PBEsol+DMFT gives Sc3Ni2Hg (space group P4/mmm) a linear specific heat coefficient γ of 12.708 mJ/(mol K²).

r²SCAN predicts that cubic Laves phase TaBe2 has a formation energy relative to the convex hull of 31 meV/atom, a cohesive energy (E_coh) of 5.40 eV/atom, a Fermi-level density of states of 0.41 per eV per atom, a bare electronic specific heat coefficient γ of 2.91 mJ/(mol K²), a density of 9.59 g/cc and an E_form (SOC) of -0.222 eV/atom. Experimentally, TaBe2 (Fd-3m) has a density of 8.95 g/cm³ (given as specific gravity).

r²SCAN predicts that Y4PdS2 (space group Cmcm) has a formation energy relative to the convex hull of 8 meV/atom, a cohesive energy (E_coh) of 5.36 eV/atom, a Fermi-level density of states of 0.50 per eV per atom, a bare electronic specific heat coefficient γ of 8.26 mJ/(mol K²) and a density of 5.22 g/cc.

PBEsol+DMFT gives Zr2NiCu (space group P21/m) a linear specific heat coefficient γ of 6.944 mJ/(mol K²).

PBEsol+DMFT predicts that Ti2ZnN (space group Cmcm) has a linear specific heat coefficient γ of 6.116 mJ/(mol K²).

r2SCAN+rVV10 gives La6IrSe5 (space group C2/m) a formation energy relative to the convex hull of 0.0 meV/atom, a cohesive energy (E_coh) of 5.91 eV/atom, a Fermi-level density of states of 0.57 per eV per atom, a bare electronic specific heat coefficient γ of 16.2 mJ/(mol K²), a density of 6.95 g/cc and an E_form (SOC) of -2.030 eV/atom.

r²SCAN predicts that BaAl2GeSi (space group P3m1) has a formation energy relative to the convex hull of 23 meV/atom, a cohesive energy (E_coh) of 3.96 eV/atom, a Fermi-level density of states of 0.09 per eV per atom, a bare electronic specific heat coefficient γ of 1.10 mJ/(mol K²) and a density of 3.95 g/cc.

PBEsol+DMFT predicts that V3S2 (space group I4/mmm) has a linear specific heat coefficient γ of 8.805 mJ/(mol K²).

r²SCAN gives Mg3RhBi (space group Pmma) a formation energy relative to the convex hull of 107 meV/atom, a cohesive energy (E_coh) of 2.85 eV/atom, a Fermi-level density of states of 0.26 per eV per atom, a bare electronic specific heat coefficient γ of 3.05 mJ/(mol K²), a density of 5.90 g/cc and an E_form (SOC) of -0.268 eV/atom.

r²SCAN gives LaIrSi (space group P213) an electron–phonon coupling constant λ of 0.33, a relative contribution of the three lowest phonon branches to λ of 22 %, a superconducting transition temperature of 0.00 K, a superconducting critical temperature T_c (anisotropic calculation) of 0.00 K, an electronic heat capacity coefficient renormalised by electron-phonon coupling of 2.8 mJ/(K² mol of formula units) and a total DOS at the Fermi level (both spins) of 0.29 per eV per atom. Experimentally, LaIrSi (P213) has a superconducting temperature of 2.3 K (LaIrSi (ZrOS) type) and a Sommerfeld coefficient of 2.799 mJ/(mol K²) (at a low temperature, from the heat capacity, on a polycrystal).

r²SCAN predicts that LaPdAg2 (space group Cmcm) has a formation energy relative to the convex hull of 8 meV/atom, a cohesive energy (E_coh) of 3.91 eV/atom, a Fermi-level density of states of 0.39 per eV per atom, a bare electronic specific heat coefficient γ of 3.68 mJ/(mol K²) and a density of 8.87 g/cc.

PBEsol+DMFT gives corundum-type V2O3 (+1.12% shear strain between [0001] and [11-20]) a linear specific heat coefficient γ of 78.35 mJ/(mol K²).